- rhombohedral double perovskite Ba2BiTaO6: DFT (r2SCAN) magnitude of CQ(Bi) 5.67 MHz, highest Bi NQR frequency 0.944 MHz, main component Vzz of the EFG tensor at Ta 1.46 ×10²¹ V/m², ηQ(Ta) 0.00, magnitude of CQ(Ta) 112 MHz, highest Ta NQR frequency 24.0 MHz
- CsGeBiI6 [P312, no. 149]: hybrid DFT (HSE06) calculated lowest direct bandgap 3.187 eV, modulus of rigidity (Hill average) 3.32 GPa, VRH-averaged elastic modulus E 8.83 GPa, elastic stiffness coefficient c11 17.03 GPa, elastic stiffness coefficient c12 8.66 GPa, elastic stiffness coefficient c13 6.39 GPa
- Au2NiIn [I-4m2, no. 119], on the lattice of Au2AgIn: WC magnetization M 0.00 μB/atom
- Ca2PbSnO6, (010) film, about 12 Å thick (on the ordered crystal's own axes), with Se for the outermost O: HSE12 CBM depth below vacuum 5.25 eV
- pyroxene-type iron metagermanate: hybrid DFT (HSE06) highest Fe on-site moment magnitude within atom-centered spheres 3.50 Bohr magnetons
- W3Mo3Te8 [R3]: DFT (r2SCAN) calculated bandgap 0.00 eV
- LaFe3Al2 [Cmmm, no. 65]: r²SCAN, from the Fermi surface ⟨ħω_p⟩ 4.06 eV
- SrZnIn3 [Cmcm, no. 63]: DFT (r2SCAN) elastic stiffness constant C11 79.1 GPa, elastic stiffness constant C12 30.9 GPa, elastic stiffness constant C13 24.3 GPa, elastic stiffness constant C22 96.1 GPa, elastic stiffness constant C23 30.7 GPa, elastic stiffness constant C33 77.4 GPa
- Y2Rh2Si3 [Cmcm]: DFT (r2SCAN) main component Vzz of the EFG tensor at Rh -7.04 ×10²¹ V/m², ηQ(Rh) 0.35
- SrIrAl4Si2 [P4/mmm, no. 123]: DFT (r2SCAN) average QTAIM charge of Sr 1.34 e, average QTAIM charge of Ir -4.88 e, average QTAIM charge of Al 1.87 e, average QTAIM charge of Si -1.96 e
- melt-quenched amorphous Ge-Te-O (cation ratio Ge:Te = 22:78): r²SCAN with HSE06's shift (remark: a learned potential made the glass) calculated Tauc gap energy ET 3.768 eV, RI at 633 nm 2.075
- Y3ScSn2C [Immm, no. 71]: DFT (r2SCAN) shear modulus μ 50.4 GPa, Young modulus 124 GPa, transverse contraction ratio 0.23, density 5.41 g cm⁻³, K 76.0 GPa, Ranganathan–Ostoja-Starzewski anisotropy index 0.55
- rock-salt barium selenide: GW (G₀W₀@PBEsol) calculated bandgap 3.08 eV [measured: band gap = 3.6 eV]
- Hg5I2 [C2/m]: hybrid DFT (HSE06) calculated Eg (direct) 1.05 eV, calculated band gap with SOC 0.49 eV, calculated direct gap Eg,dir with spin-orbit coupling included 0.90 eV
- SrAuCuGe2 [I-4m2, no. 119], +0.75% biaxial strain in the (001) plane: MS-B86bl average DOS within approximately ±0.2 eV of the Fermi level 0.314 states/eV per atom, strain energy Es 0.607 meV per atom, mean biaxial stress (tension positive) 0.916 GPa
- Sc2CuGa2 [C2/m, no. 12]: DFT (r2SCAN) Cu–Ga nearest-neighbor distance 2.39 Å, Sc–Ga nearest-neighbor distance 2.84 Å